We ran r2SCAN meta-GGA on Rh3Ir4 in No. 139 and found that its perceptual lightness L* is 91, its colour parameter a* is -1, its CIELAB yellow-blue coordinate b* is 1 and its chroma C* is 2.

When B-tantalum pentoxide in No. 15 is calculated with r2SCAN meta-GGA, the main Raman peak position is 712 cm^-1, the area % of the strongest Raman peak is 23, the Raman scattering efficiency S of the strongest mode is 690 ×10⁻⁹ per cm per sr, the total Raman scattering efficiency S is 3000 ×10⁻⁹ per cm per sr and the average electronic contribution to the dielectric constant is 5.14. When Ta2O5 (phase not stated) is measured, the electronic permittivity is 4.84 (from refractive index squared).

We ran r2SCAN+rVV10 and r2SCAN on CsCuS4 in No. 19 (remark: signs depend on the cell's orientation) and found that its piezoelectric stress coefficient e14 is -0.03 C m⁻², its piezoelectric stress coefficient e25 is -0.13 C m⁻² and its piezoelectric stress coefficient e36 is -0.02 C m⁻².

When HfTi3Ga4Sb4 in No. 107 is calculated with r2SCAN meta-GGA, the length of lattice vector a is 5.352 Å, the c is 16.57 Å, the mass density is 7.611 g/cm³ and the average nearest-neighbor distance ⟨dNN⟩ is 2.761 Å.

When RbPF6 (rubidium hexafluorophosphate) in No. 166 is calculated with r2SCAN meta-GGA, the hole eff. mass (ab plane) is 10 m0 and the hole eff. mass (c direction) is 7.0 m0.

We ran r2SCAN + spin-orbit coupling on electrons in Zn2SeS in P-4m2 and found that its absolute Seebeck coefficient S(T = 600 K) at doping level N = 1e+18 cm⁻³ is -355 uV/K, its absolute Seebeck coefficient S(T = 600 K) at doping level N = 1e+19 cm⁻³ is -171 uV/K and its absolute Seebeck coefficient S(T = 600 K) at doping level N = 1e+20 cm⁻³ is -53 uV/K.

When a neutral La monovacancy (V_La) (12-fold site) in La2Al2Ge in No. 63 (30-site supercell, all Δμ = 0 relative to the elemental phases) is calculated with r2SCAN meta-GGA, the energy of formation is 3.86 eV.

We ran HSE06 hybrid DFT on Rb2KThF8 in No. 119 and found that its maximum magnitude of the atomic-sphere moment μ(F) is 0.13 Bohr magnetons.

When interstitial Pt (Pt_i) diffusion in ordered ferroelectric HZO (+2 charge state) is calculated with r2SCAN meta-GGA, the migration energy along [1 0 0] is 2.21 eV, the upper-bound migration barrier for 2D percolation within the (0 1 0) plane is 2.46 eV and the upper limit on E_mig for 3D diffusion is 3.63 eV.

We ran QSGW with the vertex on BiSeI (bismuth selenoiodide) in No. 62 (structure relaxed with r2SCAN+rVV10) and found that its calculated Eg (direct) is 2.46 eV. Measurements on BiSeI (Pnma) find a smallest direct gap of 1.39 eV (film, room-temperature photoluminescence peak).

We ran r2SCAN meta-GGA on CaPdP in No. 109 and found that its Ca 3d projected DOS at the Fermi level (states/eV per Ca atom) is 0.17, its Pd 4d projected DOS at the Fermi level (states/eV per Pd atom) is 0.28 and its P 3p projected DOS at the Fermi level (states/eV per P atom) is 0.45.

We ran HSE06 hybrid DFT on CdHgSSe in Cm and found that its length of lattice vector a is 27.97 Å, its length of lattice vector b is 4.268 Å and its c is 7.383 Å.